Simulation summary

crystal & symmetry & case & functional & remark & result & experimental value \\
\hline
Ho₂CuB₄O₁₀ & P2₁/c & at 600 K & DFT (r2SCAN) & - & lattice thermal conductivity 4.3 W/(m K); isotopically pure lattice thermal conductivity 4.3 W/(m K); lattice thermal conductivity in 100 nm grains 3.4 W/(m K); lattice thermal diffusivity 1.1 mm²/s; isochoric heat capacity 3.89 MJ/(m³ K); heat capacity weighted anharmonic linewidth percent of frequency 2.6 & - \\
Al₂CS & I4̄2d & at 600 K & DFT (r2SCAN) & - & lattice thermal conductivity 28 W/(m K); isotopically pure lattice thermal conductivity 28 W/(m K); lattice thermal conductivity in 100 nm grains 17 W/(m K); lattice thermal diffusivity 11 mm²/s; isochoric heat capacity 2.48 MJ/(m³ K); heat capacity weighted anharmonic linewidth percent of frequency 0.81 & - \\
Mg₂AlO₂(BO₃) & Pbam & at 300 K & DFT (r2SCAN) & - & lattice thermal conductivity 19 W/(m K); isotopically pure lattice thermal conductivity 20 W/(m K); lattice thermal conductivity in 100 nm grains 14 W/(m K); lattice thermal diffusivity 6.6 mm²/s; isochoric heat capacity 2.94 MJ/(m³ K); heat capacity weighted anharmonic linewidth percent of frequency 0.99 & - \\
Sr₂GeO₄ & I4/mmm & at 600 K & DFT (r2SCAN) & - & lattice thermal conductivity 4.7 W/(m K); isotopically pure lattice thermal conductivity 4.7 W/(m K); lattice thermal conductivity in 100 nm grains 3.6 W/(m K); lattice thermal diffusivity 1.6 mm²/s; isochoric heat capacity 3.01 MJ/(m³ K); heat capacity weighted anharmonic linewidth percent of frequency 5.1 & - \\
GdSI & Pmmn & at 300 K & r²SCAN+rVV10 & - & lattice thermal conductivity (a) 2.8 W/(m K); lattice thermal conductivity (b) 2.7 W/(m K); lattice thermal conductivity (c) 0.42 W/(m K) & - \\
SrCaMgBi₂ & Cmc2₁ & at 300 K & r²SCAN+rVV10 & - & lattice thermal conductivity 1.6 W/(m K); isotopically pure lattice thermal conductivity 1.6 W/(m K); lattice thermal conductivity in 100 nm grains 1.1 W/(m K); lattice thermal diffusivity 1.3 mm²/s; isochoric heat capacity 1.23 MJ/(m³ K); heat capacity weighted anharmonic linewidth percent of frequency 2.0 & - \\
cubic Y₂O₃ & - & at 300 K & DFT (r2SCAN) & - & lattice thermal conductivity 13 W/(m K); isotopically pure lattice thermal conductivity 13 W/(m K); lattice thermal conductivity in 100 nm grains 6.7 W/(m K); lattice thermal diffusivity 5.9 mm²/s; isochoric heat capacity 2.24 MJ/(m³ K); heat capacity weighted anharmonic linewidth percent of frequency 1.3 & thermal conductivity 12.8 W/(m K) (295 K) \\
Ba₃TiSn₂O₉ & P3̄m1 & at 600 K & DFT (r2SCAN) & - & lattice thermal conductivity 3.5 W/(m K); isotopically pure lattice thermal conductivity 3.5 W/(m K); lattice thermal conductivity in 100 nm grains 2.8 W/(m K); lattice thermal diffusivity 1.2 mm²/s; isochoric heat capacity 2.87 MJ/(m³ K); heat capacity weighted anharmonic linewidth percent of frequency 5.3 & - \\
Sr₂ZnBiSb & Cmc2₁ & at 300 K & r²SCAN+rVV10 & - & lattice thermal conductivity (a) 1.5 W/(m K); lattice thermal conductivity (b) 0.83 W/(m K); lattice thermal conductivity (c) 1.1 W/(m K) & - \\
post-perovskite CaRuO₃ & - & at 300 K & DFT (r2SCAN) & - & lattice thermal conductivity (a) 26 W/(m K); lattice thermal conductivity (b) 9.3 W/(m K); lattice thermal conductivity (c) 15 W/(m K) & - \\
Sr2NbN3 & C2/c & at 600 K & DFT (r2SCAN) & - & lattice thermal conductivity (a) 1.6 W/(m K); lattice thermal conductivity (b) 1.3 W/(m K); lattice thermal conductivity (c) 1.3 W/(m K) & - \\
RbYO2 & R-3m & at 600 K & DFT (r2SCAN) & - & lattice thermal conductivity 3.5 W/(m K); isotopically pure lattice thermal conductivity 3.5 W/(m K); lattice thermal conductivity in 100 nm grains 3.0 W/(m K); lattice thermal diffusivity 1.5 mm²/s; isochoric heat capacity 2.34 MJ/(m³ K); heat capacity weighted anharmonic linewidth percent of frequency 4.1 & - \\
Rb₃Ta(O₂)₄ & I4̄2m & at 300 K & DFT (r2SCAN) & - & lattice thermal conductivity 0.77 W/(m K); isotopically pure lattice thermal conductivity 0.77 W/(m K); lattice thermal conductivity in 100 nm grains 0.71 W/(m K); lattice thermal diffusivity 0.39 mm²/s; isochoric heat capacity 1.98 MJ/(m³ K) & - \\
BaAgP & P6₃/mmc & at 600 K & r²SCAN+rVV10 & - & lattice thermal conductivity 2.0 W/(m K); isotopically pure lattice thermal conductivity 2.0 W/(m K); lattice thermal conductivity in 100 nm grains 1.6 W/(m K); lattice thermal diffusivity 1.2 mm²/s; isochoric heat capacity 1.59 MJ/(m³ K); heat capacity weighted anharmonic linewidth percent of frequency 3.0 & - \\
beta-VO(PO₄) & Pnma & at 600 K & DFT (r2SCAN) & - & lattice thermal conductivity 2.9 W/(m K); isotopically pure lattice thermal conductivity 2.9 W/(m K); lattice thermal conductivity in 100 nm grains 2.6 W/(m K); lattice thermal diffusivity 0.97 mm²/s; isochoric heat capacity 2.99 MJ/(m³ K); heat capacity weighted anharmonic linewidth percent of frequency 4.0 & - \\
Ba₁₁In₆O₃ & I4/mcm & at 300 K & DFT (r2SCAN) & metallic, and in good metals electrons carry most of the heat; the lattice part leaves out scattering by electrons, so may be too high & lattice thermal conductivity (a) 0.61 W/(m K); lattice thermal conductivity (b) 0.61 W/(m K); lattice thermal conductivity (c) 0.65 W/(m K) & - \\
wurtzite GaSb & P6₃mc & at 600 K & r²SCAN+rVV10 & - & lattice thermal conductivity (a) 13 W/(m K); lattice thermal conductivity (b) 13 W/(m K); lattice thermal conductivity (c) 11 W/(m K) & - \\
Ce₃CdAlS₇ & P6₃ & at 600 K & DFT (r2SCAN) & - & lattice thermal conductivity (a) 0.73 W/(m K); lattice thermal conductivity (b) 0.73 W/(m K); lattice thermal conductivity (c) 0.92 W/(m K) & - \\
BaAl₂Te₄ & P4/nbm & at 300 K & r²SCAN+rVV10 & - & lattice thermal conductivity 2.1 W/(m K); isotopically pure lattice thermal conductivity 2.1 W/(m K); lattice thermal conductivity in 100 nm grains 1.4 W/(m K); lattice thermal diffusivity 1.8 mm²/s; isochoric heat capacity 1.12 MJ/(m³ K); heat capacity weighted anharmonic linewidth percent of frequency 1.1 & - \\
AgZnRhF₆ & P3̄1c & at 300 K & DFT (r2SCAN) & - & lattice thermal conductivity (a) 2.1 W/(m K); lattice thermal conductivity (b) 2.1 W/(m K); lattice thermal conductivity (c) 0.97 W/(m K) & - \\
gamma-TeO2 & P212121 & at 300 K & DFT (r2SCAN) & - & lattice thermal conductivity (a) 2.9 W/(m K); lattice thermal conductivity (b) 2.4 W/(m K); lattice thermal conductivity (c) 2.4 W/(m K) & TeO2 (paratellurite, P41212): thermal conductivity 3 W/(m K) (in the basal plane), thermal conductivity 3 W/(m K) (single crystal) \\
TiP₂O₆F₂ & P3̄ & at 300 K & r²SCAN+rVV10 & - & lattice thermal conductivity 3.7 W/(m K); isotopically pure lattice thermal conductivity 3.7 W/(m K); lattice thermal conductivity in 100 nm grains 2.8 W/(m K); lattice thermal diffusivity 1.8 mm²/s; isochoric heat capacity 2.11 MJ/(m³ K); heat capacity weighted anharmonic linewidth percent of frequency 3.0 & - \\
MoSi2-type OsAl₂ & - & at 600 K & DFT (r2SCAN) & - & lattice thermal conductivity (a) 11 W/(m K); lattice thermal conductivity (b) 11 W/(m K); lattice thermal conductivity (c) 11 W/(m K) & - \\
CaLaAl3O7 & Cmm2 & at 300 K & DFT (r2SCAN) & - & lattice thermal conductivity (a) 2.0 W/(m K); lattice thermal conductivity (b) 2.4 W/(m K); lattice thermal conductivity (c) 2.0 W/(m K) & - \\